We ran r2SCAN+U on Sr2Cu(HSeO3)2(SeO3)2 in P-1 and found that its average on-site plus induced spin moment μs per Cu is 1 μB.

When La₇PtCl₁₂ in #148 is calculated with r2SCAN+rVV10, the DOS at the Fermi level is 0.25 per eV per atom.

When NaFeGe₂O₆ in #15 is calculated with r2SCAN+U shifted to the HSE06 gap, the refractive index n for 589 nm light polarised almost normal to the a–b plane is 1.84, the b-axis refractive index at 589 nm is 1.87 and the refractive index for 589 nm light polarised at an angle of 6° to the a-axis is 1.91.

We ran perturbation theory (r2SCAN) on ScInSe2 in R-3m (temperature: 600, bands: hse06, carriers: holes, doping: 19) and found that its high-frequency dielectric constant used as input to AMSET is 10.8.

When Pd7CuAg4 in P-3m1 is calculated with r²SCAN, the per-atom electron population of the occupied Pd(4d) states is 9.4, the palladium 4d band centre (filled states only, Fermi level at zero) is -2.23 eV, the per-atom electron population of the occupied Cu(3d) states is 9.8, the copper 3d band centre (filled states only, Fermi level at zero) is -2.05 eV, the per-atom electron population of the occupied Ag(4d) states is 9.9 and the silver 4d band centre (filled states only, Fermi level at zero) is -4.38 eV.

We ran r²SCAN on cerium disilicide in #141 and found that its spectral width of the hyperbolic regime is 0.00 eV and its average interband ε₂ between 800 and 2500 nm is 39.

We ran r2SCAN+rVV10 on LiYbW₂O₈ in #13 and found that its mean atomic volume is 11.7 Å³/atom. Measurements on it find a volume of 11.82 Å³/atom (diffraction).

We ran r2SCAN with HSE06 band edges on Sr replacing K in potassium gallium hydride in #62 and found that its (1+/1−) transition level above the valence band is 4.92 eV, its (1+/1−) transition level below the conduction band is 1.32 eV, its (1−/3−) transition level above the valence band is 5.96 eV and its (1−/3−) transition level below the conduction band is 0.28 eV.

We ran r²SCAN on MgNiCu2 in I4/mmm and found that its Vzz at the Mg nucleus is 0.43 ×10²¹ V/m², its magnesium electric field gradient (EFG) asymmetry parameter is 0.00, its magnitude of CQ(Mg) is 2.09 MHz, its highest NQR transition frequency for Mg is 0.626 MHz, its Vzz at the Ni nucleus is -2.46 ×10²¹ V/m² and its nickel electric field gradient (EFG) asymmetry parameter is 0.00.

We ran r²SCAN on PtAgAu₂ in #123 and found that its density of states at the Fermi energy including spin-orbit interaction is 0.40 per eV per atom.

When a substitutionally disordered alloy of Co₂Mn₀.₅Nb₀.₅Ga in #225 is calculated with r²SCAN, the mean atomic volume is 12.2 Å³/atom.

We ran r²SCAN on ScRh2Sb in P4/mmm and found that its per-atom electron population of the occupied Sb(5p) states is 3.3 and its antimony 5p band centre (filled states only, Fermi level at zero) is -4.82 eV.

When V(C)-mediated Sn(C) diffusion in diamond-cubic carbon (charge state -2) is calculated with r²SCAN (remark: r2SCAN's barrier changed by -0.90 eV from the smaller supercell to the larger, so it may not be converged in the cell's size), the migration barrier for 3D percolation is 9.92 eV and the energy of the highest saddle point for an impurity jump is 9.92 eV.

When Ti₂Ni₃Zn in #164 is calculated with r²SCAN, the shear modulus μ is 56.3 GPa, the modulus of elasticity is 152 GPa, the Poisson ratio (ν) is 0.35, the crystallographic density Dx is 7.35 g/cm^3 and the bulk modulus of elasticity is 172 GPa.

We ran r2SCAN, against HSE06's band edges on Os replacing Ag in Ag₂CdSiTeS₃ in #8 and found that its defect donor level below the conduction band edge is 0.58 eV, its defect acceptor level above the valence band edge is 1.42 eV and its depth ΔE of the deepest defect level from the closer of Ec and Ev is 0.58 eV.

When BaLuMn2O6 in P4/mmm is calculated with OFR2, the net magnetic moment μ is 0.70 μB/atom.

When Mg₂InAl in #123 is calculated with r²SCAN, the ωp is 9.00 eV, the rms electron group velocity at EF is 13.3 ×10⁵ m/s, the ρλ is 8.42 ×10⁻¹⁶ Ω m², the min. plasma freq. is 8.09 eV, the Drude plasma energy (maximum over directions) is 9.42 eV and the resistivity × MFP along the best axis is 7.82 ×10⁻¹⁶ Ω m².

When FrAgSnCl4F2 in C2 is calculated with HISS, the polycrystalline shear wave velocity is 1.021 km s⁻¹ and the θD from elastic constants is 109.2 K.

When a (110) slab of Co₅Ga in #12 (terminated by a half layer of Ga over Co) is calculated with r²SCAN, the outward relaxation of surface Ga atoms relative to the slab center is -0.09 Å.

When InS in Fm-3m (at 1.5 GPa) is calculated with GGA-PBEsol, the mean atomic volume is 21.2 Å³/atom. Measurements on InS (Pnnm) at ambient pressure find a volume of 23.29 Å³/atom (diffraction).

When P-3m1 MgO2H2(0001) on P-3m1 CaMg2Sb2(0001) is calculated with r2SCAN+rVV10, the ideal work of separation (W_sep) is 0.553 J/m2, the d_min (film–substrate) is 2.18 Å and the interfacial dipole is -3.03 eV.

When LuAlSi2O7 in C2 is calculated with r²SCAN, the lowest optical phonon frequency at Γ (imaginary shown as negative) is 86.89 cm⁻¹, the mean high-frequency relative permittivity is 3.083 and the n∞ (orientational average) is 1.756.

We ran r2SCAN+rVV10 on Ag₃Cl₄F in #9 and found that its spacing between the uppermost valence band and the next one of like spin is 0.00 eV.

When Hf₅Sn₃N in #193 is calculated with r²SCAN, the mean atomic volume is 19.1 Å³/atom.